| compound | space group | functional | cell volume per atom [Å³/atom] | observed |
|---|---|---|---|---|
| CaC2As2 | P-1 | r2SCAN | 19.0 | - |
| Ti<sub>6</sub>Ga<sub>2</sub>C | Fm-3m, no. 225 | r2SCAN | 15.2 | - |
| CdZn<sub>4</sub>Se<sub>4</sub>S | Imm2, no. 44 | r2SCAN | 23.2 | - |
| Li<sub>4</sub>AgCu<sub>3</sub>F<sub>12</sub> | Im-3, no. 204 | r2SCAN+U | 9.9 | - |
| thortveitite-type Mn<sub>2</sub>As<sub>2</sub>O<sub>7</sub> | - | r2SCAN+U | 12.7 | volume = 12.57 Å³/atom (295 K, diffraction) |
| Ti2GeSSe5 | P3m1 | LDA | 19.9 | - |
| CoAl4As4Se | R3m | PET-OMat-S (machine-learned potential) | 23.1 | - |
| δ-AuSn | P63/mmc | revPBE+D3 | 22.5 | volume = 22.35 Å³/atom (diffraction) |